Calculations on CrNi$_6$Cu in P4/mmm, No. 123 with r²SCAN yield a 450 nm reflectance of 67 %, a 550 nm reflectance of 71 %, a 633 nm reflectance of 72 % and a 650 nm reflectance of 72 %. Calculations on the (10-14) surface of 9R-BaRuO3 in R-3m (ending in half a plane of O over Ru) with r²SCAN yield a calculated surface electronic gap of 0.36 eV. With PBEsol, we obtain for ScHfB$_4$ in Immm, No. 71 a magnetization M of 0.0 μ_B/atom. Calculations on amorphous Si90La10 oxide with r²SCAN (remark: a learned potential made the glass) yield a low-frequency dielectric constant of 5.958. With r²SCAN, we obtain for ZnGaAlS$_4$ in I-4, No. 82 (300 K) a 100 × F$_{cubic}$/F$_{harmonic}$ at classical thermal displacements of 17, a percentage contribution of four-phonon processes to the scattering of heat-carrying phonons of 7 and an off-diagonal contribution to lattice thermal conductivity in percent of 0.00. Calculations on ScHfAl in P6$_3$/mmc, No. 194 with r²SCAN yield an interband part of Im ε(ω) at a photon energy of 0.5 eV of 73, an interband part of Im ε(ω) at a photon energy of 0.75 eV of 34, an interband part of Im ε(ω) at a photon energy of 1 eV of 23, an interband part of Im ε(ω) at a photon energy of 1.25 eV of 27, an interband part of Im ε(ω) at a photon energy of 1.5 eV of 27 and an interband part of Im ε(ω) at a photon energy of 2 eV of 14. With r²SCAN, we obtain for OsTc$_7$N$_4$ in P6$_3$/mmc, No. 194 a volume per atom of 11 Å³/atom. With MACE-MPA-0 (machine-learned potential), we obtain for Ba$_4$Cd in P-1, No. 2 a volume per atom of 53 Å³/atom. With MS0, we obtain for AuCd$_5$ in P-62m, No. 189 a density of electronic states g(E) within roughly 0.2 eV on either side of the Fermi level of 0.191 states/eV per atom. Calculations on CsRbPdC$_2$ in P3m1, No. 156 with PBEsol yield a wavenumber of the lowest-lying optical phonon at the Brillouin zone centre (negative if imaginary) of 31.44 1/cm. Calculations on a Ti dopant on a Ba site in BaCu$_2$O$_2$ in I4$_1$/amd, No. 141 (doped with 10% titanium) with PBEsol+DMFT yield a largest screened d-shell local moment in the paramagnetic phase of 1.876 μ_B and a largest instantaneous d-electron local moment of 2.073 μ_B. Calculations on Zr$_4$BiSb in I4mm, No. 107 with r²SCAN yield a volume per atom of 23 Å³/atom. With rVV10, we obtain for C24H20O4 in P21/c (at 4 GPa) a volume per atom of 8 Å³/atom. As measured, C24H20O4 (P21/c) at ambient pressure has a volume of 9.59 Å³/atom (270 K, diffraction). With r²SCAN, we obtain for Ti$_3$Nb$_2$Si$_4$ in P2$_1$/c, No. 14 a Ti 3d partial density of states at the Fermi level per eV per Ti atom of 0.29, a Nb 4d partial density of states at the Fermi level per eV per Nb atom of 0.34 and a Si 3p partial density of states at the Fermi level per eV per Si atom of 0.040. Calculations on ScZrInAl in P4mm, No. 99 with r²SCAN yield an incompressibility of 88 GPa. With r²SCAN shifted to the HSE06 gap, we obtain for LiCe2AgO2Te2 in P-4m2 a calculated optical absorption onset relative to E$_g$ of 0.14 eV, a threshold energy for direct absorption of 10 per micrometer of 4.38 eV, a direct optical absorption coefficient α at λ = 589 nm of 0.00 per μm and an ideal solar cell efficiency η (thickness L = 0.5 μm, direct absorption) of 8.5 %. Calculations on (SF$_3$)(BF$_4$) in P2$_1$3, No. 198 (spin-restricted) with r²SCAN+rVV10 yield a volume per atom of 19 Å³/atom. As measured, (SF3)(BF4) (Pnma) has a volume of 13.77 Å³/atom (diffraction). Calculations on Zr$_4$CoPd in P4/mmm, No. 123 with HSE06 (remark: without LO-TO splitting) yield a highest-frequency Γ mode without LO–TO splitting of 226 1/cm. Calculations on ThU$_3$S$_4$ in Cmmm, No. 65 with r²SCAN yield a magnetization M of 0.3 μ_B/atom. With r²SCAN+U+rVV10, we obtain for Tl$_6$MnCl$_8$ in Fm-3m, No. 225 an average Tl Bader charge of 0.74 e, an average Mn Bader charge of 1.46 e and an average Cl Bader charge of -0.74 e. Calculations on CaMg2Ga6 in P6/mmm with r²SCAN yield a Ga 4s PDOS per atom integrated over occupied states of 1.2, an occupied Ga 4s band center relative to the Fermi level of -6.96 eV, a Ga 4p PDOS per atom integrated over occupied states of 2.6 and an occupied Ga 4p band center relative to the Fermi level of -3.40 eV. With r²SCAN, we obtain for PtPbF6 in R-3 an enthalpy of formation of -2.0 eV atom⁻¹. With r²SCAN+rVV10 shifted to the HSE06 gap, we obtain for ordered KCaAs$_{0.5}$P$_{0.5}$ in P4mm, No. 99 a n$_∞$ of 2.33, an ε$_{inf}$ of 5.44, a n at 589 nm of 2.63, a long-wavelength refractive-index anisotropy of 0.043, a Δn(589 nm) of 0.039 and a threshold energy for direct absorption of 1 per micrometer of 2.57 eV. Calculations on CaYCuS$_3$ in Cmcm, No. 63 with r²SCAN yield an electron effective mass m$_e$* along the a direction of 0.41 m0, an electron effective mass along the c axis of 1.2 m0 and an electron effective mass along the b axis of 1.4 m0. Calculations on Na$_2$Mn(CO$_3$)$_2$ in R-3, No. 148 with r²SCAN+U yield a Bader volume averaged over Na sites of 8.3 Å^3, a Bader volume averaged over Mn sites of 10.0 Å^3, a Bader volume averaged over C sites of 3.1 Å^3 and a Bader volume averaged over O sites of 14.6 Å^3. Calculations on holes in BaAgScSe$_2$S in Cmcm, No. 63 with r²SCAN + spin-orbit coupling yield a (PF/τ)_max (300 K, abs(S) ≥ 100 μV/K) of 3.5 ×10¹⁰ W/(m K² s) and a (PF/τ)_max (600 K, abs(S) ≥ 100 μV/K) of 14 ×10¹⁰ W/(m K² s). Calculations on NaLi$_4$NBr$_2$ (11-20) in R-3m, No. 166 (film thickness 9.5 Å) with MACE-MPA-0 (machine-learned potential) yield a surface energy per unit area of 0.3 J/m2. Calculations on In$_2$Te in P-3m1, No. 164 with r²SCAN+rVV10 yield a calculated band gap with SOC of 0.00 eV. With r²SCAN, we obtain for KCr3S5 in C2/m (at 600 K) a phononic part of the thermal conductivity of 2.8 W m-1 K-1, an isotopically pure κ$_{ph}$ of 2.8 W m-1 K-1, a phonon thermal conductivity κ$_{ph}$ in grains of size 100 nm of 2.3 W m-1 K-1, a phonon thermal diffusivity D$_{ph}$ of 1.3 mm²/s, a heat capacity at constant volume (C$_v$) of 2.09 MJ/(m³ K) and an anharmonic linewidth/frequency (heat-capacity-weighted, %) of 2.3. With PBEsol, we obtain for Mn2Fe5Ni7 in P4/mmm an incompressibility of 206 GPa. Calculations on ordered SrZnGe$_{0.5}$Sn$_{0.5}$ (11-20) in P-6m2, No. 187 (film thickness 6.7 Å) with r²SCAN+rVV10 yield a density of electronic states g(E) within roughly 0.2 eV on either side of the Fermi level of 0.473 states/eV per atom. With r²SCAN+U, we obtain for Ni2Pt3O8 in C2/m (remark: without LO-TO splitting) a highest-frequency Γ mode without LO–TO splitting of 677 1/cm.